Calculated properties

## PbVS3 [Cmc21]
WC results
calculated band gap E$_g$: 0.00 eV

## La$_4$B$_3$C$_4$ [P2/m]
r²SCAN results
real part of the dielectric function at 633 nm: 3.0
dielectric loss factor ε″ at 633 nm wavelength: 7.4

## MgCd$_3$Te$_4$ [I-42m]
HSE06 results
enthalpy of formation: -0.71 eV/atom

## InBi [P4/nmm]
HSE06 results
atomic volume: 30.6 Å³/atom
experiment: volume 29.88 Å³/atom (diffraction)

## double perovskite Sr$_2$MnUO$_6$
r2SCAN+U results
valence band effective density of states N$_v$ at 300 K: 3.1e+20 cm^-3
VB1–VB2 splitting in the spin channel of the VBM: 0.00 eV
energy separation between the spin-up and spin-down valence-band maxima: 1.57 eV

## Mg$_3$Al$_2$Se$_6$ [R3], neutral Al-on-Mg antisite defect, pure-element reservoirs, 33-atom supercell
PET-OMat-S (machine-learned potential) results
E$_{form}$: 1.52 eV

## GdIr$_2$Ga$_2$ [I4/mmm], uniaxial [001] strain of +2%, laterally clamped
PBEsol results
softest optical mode frequency at q = 0 (negative if unstable): 65.94 cm-1

## CsMgSbCl$_6$ [P312]
PBEsol results
atomic volume: 33.3 Å³/atom

## LaBiCu$_2$O$_2$S$_2$ [P4mm], O-on-S antisite defect, 1b position, fractional coordinates 0.5, 0.5, 0.83, optimal growth conditions for forming the defect
r2SCAN with HSE06 band edges results
formation energy at the VBM for charge state 0: 1.26 eV
formation energy at the VBM for charge state -2: 4.96 eV

## Y$_5$SiS$_5$ [C2/m]
r²SCAN results
C$_{11}$: 136 GPa
C$_{12}$: 25.7 GPa
C$_{13}$: 41.8 GPa
C$_{22}$: 190 GPa
C$_{23}$: 26.6 GPa
C$_{33}$: 151 GPa

## K$_4$BeP$_2$ [R-3m], substitutional Cu impurity at the Be site, in the growth environment that most promotes this defect
r2SCAN+rVV10 with HSE06 band edges results
remark: further charges may be stable
defect formation enthalpy with the Fermi energy at midgap: 0.18 eV

## Sr$_3$Al$_2$O$_6$ [R-3c]
HSE06 results
calculated direct gap E$_g$^dir: 5.07 eV
experiment: Sr3Al2O6 (Pa-3): band gap 6.3 eV

## BaCoRhO$_6$ [P1]
r2SCAN+U results
mean vibrational wavenumber of the Ba sublattice: 89 cm-1
mean vibrational wavenumber of the Co sublattice: 331 cm-1
mean vibrational wavenumber of the Rh sublattice: 256 cm-1
mean vibrational wavenumber of the O sublattice: 433 cm-1

## ScPtGe [P6$_3$mc]
r²SCAN results
avg. Im ε$_{inter}$ for λ from 800 to 2500 nm: 14

## ε-GaSe(0001)/α-CaF$_2$(111) heterointerface
r2SCAN+rVV10 with HSE06 band edges results
valence-band edge of the film above that of the substrate: 3.92 eV
conduction-band edge of the film above that of the substrate: -3.79 eV

## anatase-type TaNO, biaxial ε$_∥$ = -1.5%, (001) plane
PET-MAD-S 1.6+D3(BJ) (machine-learned potential) results
softest optical mode frequency at q = 0 (negative if unstable): 95.60 cm-1